We ran GGA-PBEsol on rhombohedral KYS2 in No. 166 and found that its isotropic shear modulus μ (Hill approximation) is 30.26 GPa, its Young's modulus E in the Hill approximation is 74.82 GPa, its elastic constant C11 is 97.21 GPa, its elastic constant C12 is 26.09 GPa and its elastic constant C13 is 26.01 GPa.

We ran GGA-PBEsol on tetragonal LaScAs2 in No. 123 and found that its V/N is 24.6 A^3/atom.

We ran r²SCAN on tetragonal NaMgSb in No. 129 and found that its effective mass of electrons is 0.47 m_0.

When orthorhombic Na2AuSb in No. 63 is calculated with HSE, the V/N is 26.1 A^3/atom. When it is measured, the volume is 25.62 Å³/atom (diffraction).